Calculated properties

According to r2SCAN, harmonic, intermetallic Li3Sn (No. 225) has a r2SCAN first phonon gap ω_top/ω_bottom (no gap = 1) of 1.86, an E_ZPE (r2SCAN) of 44.5 meV per atom and a S_vib(298 K, r2SCAN) of 109.2 J/(mol K).
Experiment gives Sn (Fd-3m) a linear thermal expansion coefficient of 5.2 10⁻⁶/K (α, 300 K), a heat capacity of 25.77 J/(mol K) (grey, 298.15 K) and a standard entropy of 10.55 cal/(mol K) (α (grey tin)). Experiment gives Sn (I41/amd) a Grüneisen parameter of 2.14. At the PBEsol level, alpha-Sn shows a mean linear expansion coefficient α at room temperature of 5.508 ×10⁻⁶ K⁻¹, an overall Grueneisen parameter (T = 300 K) of 0.601, a C_p at room temperature of 24.26 J/(mol K) and a 298.15 K entropy of 44.03 J/(mol K).
According to PBEsol, the calcium germanide Ca2Ge (No. 225) has a mean linear expansion coefficient α at room temperature of 14.40 ×10⁻⁶ K⁻¹, an overall Grueneisen parameter (T = 300 K) of 1.228, a C_p at room temperature of 72.84 J/(mol K) and a 298.15 K entropy of 107.70 J/(mol K).
According to PBEsol, quasi-harmonic to first order, at constant pressure, intermetallic HoHg (No. 221) has a constant-pressure heat capacity at room temperature calculated with PBEsol of 51.8 J/(mol K).
According to PBEsol, CaGaGeH (No. 156) has a lowest Γ-point phonon frequency excluding acoustic modes (imaginary reported as negative) of 149.5 cm⁻¹, a mean linear expansion coefficient α at room temperature of 15.85 ×10⁻⁶ K⁻¹, an in-plane (⊥ c) coefficient of linear thermal expansion at room temperature of 11.46 ×10⁻⁶ K⁻¹, a linear thermal expansivity along c at room temperature of 24.62 ×10⁻⁶ K⁻¹, an overall Grueneisen parameter (T = 300 K) of 1.295 and a C_p at room temperature of 79.04 J/(mol K).
At the LDA level, B4AsN3 (No. 215) shows a mean linear expansion coefficient α at room temperature of 3.589 ×10⁻⁶ K⁻¹, an overall Grueneisen parameter (T = 300 K) of 1.117, a C_p at room temperature of 99.12 J/(mol K) and a 298.15 K entropy of 57.952 J/(mol K).
In experiments on ScB2 (P6/mmm), the linear thermal expansion coefficient is 7.1 10⁻⁶/K (293 to 873 K, average over directions). According to PET-OMAD-S (machine-learned potential), AlB2-type ScB2 has a mean linear expansion coefficient α at room temperature of 5.330 ×10⁻⁶ K⁻¹, an overall Grueneisen parameter (T = 300 K) of 1.015, a C_p at room temperature of 49.38 J/(mol K) and a 298.15 K entropy of 34.62 J/(mol K).
According to PBEsol, quasi-harmonic to first order, at constant pressure, with the electrons' part, if any, the yttrium ruthenium silicide YRuSi (No. 62) has a constant-pressure heat capacity at room temperature calculated with PBEsol of 71.1 J/(mol K).
At the PBEsol, harmonic level, Tl3SbSe3 (No. 160) shows an ω_upper/ω_lower for the first phonon band gap (PBEsol, 1 if none) of 1.12, a zero-point vibrational energy calculated with PBEsol of 14.8 meV per atom and a phonon entropy at 298 K calculated with the PBEsol functional of 385.0 J/(mol K).
According to PBEsol, quasi-harmonic to first order, at constant pressure, with the electrons' part, if any, intermetallic LiSn (No. 10) has a constant-pressure heat capacity at room temperature calculated with PBEsol of 48.4 J/(mol K).
At the PBEsol, harmonic, at constant volume level, the barium aluminum telluride BaAl2Te4 (No. 97) (element: Ba) shows a PBEsol harmonic phonon heat capacity C_V at 298 K of 165.2 J/(mol K).
According to PBEsol, quasi-harmonic to first order, at constant pressure, rocksalt ZrP has a constant-pressure heat capacity at room temperature calculated with PBEsol of 45.6 J/(mol K).
According to PET-OMAD-S (machine-learned potential), the barium cadmium phosphide BaCd2P2 (No. 164) has a lowest Γ-point phonon frequency excluding acoustic modes (imaginary reported as negative) of 67.19 cm⁻¹, a mean linear expansion coefficient α at room temperature of 12.38 ×10⁻⁶ K⁻¹, an in-plane (⊥ c) coefficient of linear thermal expansion at room temperature of 16.55 ×10⁻⁶ K⁻¹, a linear thermal expansivity along c at room temperature of 4.054 ×10⁻⁶ K⁻¹, an overall Grueneisen parameter (T = 300 K) of 1.272 and a C_p at room temperature of 120.00 J/(mol K).
In experiments on CoSi (P213) at ambient pressure, the linear thermal expansion coefficient is 10.4 10⁻⁶/K (300 K, dilatometry), the heat capacity is 10.6 cal/(mol K) (293 K) and the standard entropy is 10.3 cal/(mol K) (single crystal, 298 K). At the PET-OMAD-S (machine-learned potential) level, FeSi-type CoSi (under 3 GPa) shows a lowest Γ-point phonon frequency excluding acoustic modes (imaginary reported as negative) of 194.1 cm⁻¹, a mean linear expansion coefficient α at room temperature of 8.285 ×10⁻⁶ K⁻¹, an overall Grueneisen parameter (T = 300 K) of 1.775, a C_p at room temperature of 42.66 J/(mol K) and a 298.15 K entropy of 40.22 J/(mol K).
At the PBEsol+DMFT at 600 K with a fixed double counting level, the cobalt sulfide Co3S8 (No. 148) (double counting: fixed, kelvin: 600) shows a magnetic-ion PDOS normalized to the total DOS at the poorer DMFT gap edge (0 when the gap is absent or determined by a wide band) of 0.0 % and an electronic heat capacity coefficient by DMFT of 15 mJ/(mol K²).
According to a learned potential, harmonic, at constant volume, on a structure that the potential relaxed and DFT didn't, Ce2RuN3H (No. 71) (element: H) has a constant-volume heat capacity C_V at 298 K (MLIP, harmonic approximation) of 132.3 J/(mol K).
According to PET-MAD, harmonic (on a structure that the potential relaxed and DFT didn't), Rb4LiBiSe (R3m) has a MLIP ratio of the top to the bottom of the first phonon gap (1 if gapless) of 1.23, a zero-point vibrational energy (ZPVE) from a machine-learning interatomic potential of 18.1 meV per atom, a MLIP vibrational entropy S_vib at 298 K of 364.7 J/(mol K) and a constant-volume heat capacity C_V at 298 K (MLIP, harmonic approximation) of 168.7 J/(mol K).
As measured, AlNi (cubic, Pm-3m) has a standard entropy of 54.1 J/(mol K) (298 K). According to PBEsol, AlNi (R-3m) has a 298.15 K entropy of 52.22 J/(mol K).
According to PET-OMAD-S (machine-learned potential), Ga2NP (No. 115) has a lowest Γ-point phonon frequency excluding acoustic modes (imaginary reported as negative) of 132.4 cm⁻¹, a mean linear expansion coefficient α at room temperature of 8.152 ×10⁻⁶ K⁻¹, an in-plane (⊥ c) coefficient of linear thermal expansion at room temperature of -5.827 ×10⁻⁶ K⁻¹, a linear thermal expansivity along c at room temperature of 36.11 ×10⁻⁶ K⁻¹, an overall Grueneisen parameter (T = 300 K) of 1.266 and a C_p at room temperature of 82.56 J/(mol K).
When LaNbO4 (C2/c) is measured, the linear thermal expansion coefficient is 14 10⁻⁶/K (fergusonite, 298 to 773 K, undoped, on cooling, dilatometry). According to PET-OMAD-S (machine-learned potential), fergusonite LaNbO4 (C2/c) has a lowest Γ-point phonon frequency excluding acoustic modes (imaginary reported as negative) of 82.52 cm⁻¹, a mean linear expansion coefficient α at room temperature of 6.995 ×10⁻⁶ K⁻¹, an overall Grueneisen parameter (T = 300 K) of 1.020, a C_p at room temperature of 120.90 J/(mol K) and a 298.15 K entropy of 137.58 J/(mol K).
At the a learned potential, harmonic, at constant volume, on a structure that the potential relaxed and DFT didn't level, the lithium gadolinium rhenium hydride LiGdReH6 (No. 216) (element: H) shows a constant-volume heat capacity C_V at 298 K (MLIP, harmonic approximation) of 125.1 J/(mol K).
According to r2SCAN+rVV10, harmonic, at constant volume, ZnAl2GeN4 (No. 31) (element: Ge) has a C_v (r2SCAN, harmonic, T = 298 K) of 129.6 J/(mol K).
At the PET-OMAD-S (machine-learned potential) level, Cd2TeSe (P-4m2) shows a mean linear expansion coefficient α at room temperature of 5.095 ×10⁻⁶ K⁻¹, an overall Grueneisen parameter (T = 300 K) of 0.532, a C_p at room temperature of 97.16 J/(mol K) and a 298.15 K entropy of 182.72 J/(mol K).
According to a learned potential, harmonic, on a structure that the potential relaxed and DFT didn't, ordered Sn0.5Si0.5F3 (No. 143) has a MLIP ratio of the top to the bottom of the first phonon gap (1 if gapless) of 1.14, a zero-point vibrational energy (ZPVE) from a machine-learning interatomic potential of 63.2 meV per atom and a MLIP vibrational entropy S_vib at 298 K of 95.6 J/(mol K).